Crystal  Symmetry  Case  Method  Atomic volume [A^3/atom]  lab value
WZrN  No. 129  -  PBEsol  14  -
Cs2Ni3RhAs4  P-4m2  -  PBE  24  -
Lu2AsS  No. 141  -  r2SCAN  21  -
GaTeCl  P3m1  -  HSE06+D3  30  GaTeCl (Pnnm): volume = 28.80 Å³/atom (diffraction)
TaTlBr6  No. 82  -  vdW-DF-cx  33  -
In3Hf2CCl2  No. 164  -  r2SCAN+rVV10  22  -
CuIrNb2  No. 25  -  r2SCAN  15  -
CoMnHf2  No. 139  -  PBEsol  15  -
chalcopyrite GaAlAs2  I-42d  -  GFN1-xTB (tight binding)  23  -
fluorite-type In2Au  -  uniaxial [001] strain of +1%  PBE  25  unstrained In2Au (Fm-3m): volume = 22.91 Å³/atom (diffraction)
Ca5SiSb2  No. 166  -  r2SCAN  33  -
GaAlHfS5  P-3m1  -  r2SCAN+rVV10  21  -
Ga2Zn3  No. 166  -  PBEsol  16  -
AlGeTe3  No. 12  -  r2SCAN+D4  30  -
Na3K5O4  No. 215  -  PET-OMAD-S (machine-learned potential)  19  -
MgBeSe2  P3m1  -  PBEsol  21  -
CuLuS2  No. 156  -  r2SCAN  19  CuLuS2 (Pnma): volume = 20.06 Å³/atom (diffraction)
Na2BaSnS4  Fddd  -  PBE  27  -
Hg2SSe  No. 156  -  Stillinger-Weber (force field)  27  -
Zn2SeTe  No. 115  -  PBEsol  25  -
beta-CrHgO4  -  -  r2SCAN+rVV10  15  -
UO2F2  R-3m  -  r2SCAN+rVV10  15  volume = 16.03 Å³/atom (diffraction)
GaHgTl2Te5  No. 44  -  r2SCAN+rVV10  33  -
OsAcN3  No. 221  -  r2SCAN+rVV10  12  -
B2 MgAu  Pm-3m  -  PBE  18  volume = 17.31 Å³/atom (diffraction)
NbSr2N3  No. 15  -  r2SCAN+rVV10  17  -
RhGaPt2Te2  No. 160  -  r2SCAN+D4  21  -
Fr2ThI4Br2  C2/m  no spin  r2SCAN+rVV10  45  -
Si(SO4)2  R-3  -  r2SCAN+D4  11  -
SnZnSc  No. 194  -  r2SCAN  21  -
AlCu3S4  No. 31  -  r2SCAN+rVV10  18  -
Ca2LiSiN3  No. 12  -  r2SCAN  12  -